| Formula | Space group | System | Method | Remark | Highest optical phonon frequency at Γ [cm-1] | experiment |
|---|---|---|---|---|---|---|
| Ba2Nb2TeO10 | Pbca | - | r2SCANh | without LO-TO splitting | 900 | - |
| ordered Sn$_{0.25}$Ge$_{0.75}$O$_{2}$ | Immm | - | r²SCAN | without LO-TO splitting | 855 | - |
| FeIr$_{4}$ | R-3m | - | PBEsol | without LO-TO splitting | 284 | - |
| B$_{3}$N$_{2}$Sb | P-4m2 | - | PBEsol | without LO-TO splitting | 1108 | - |
| AgCNS | Pnnm | -0.75% biaxial strain in the (001) plane | PBEsol | without LO-TO splitting | 2143 | unstrained AgCNS (C2/c): highest zone-centre phonon 2150 cm⁻¹ (powder, Raman) |
| MgLaPd$_{2}$ | R-3m | - | PBEsol | without LO-TO splitting | 288 | - |
| Cs2PtTeO6 | P-3m1 | - | r²SCAN | without LO-TO splitting | 698 | - |
| β-Ga$_{2}$Se$_{3}$ | Cc | -0.8% biaxial strain in the (001) plane | r²SCAN | without LO-TO splitting | 286 | - |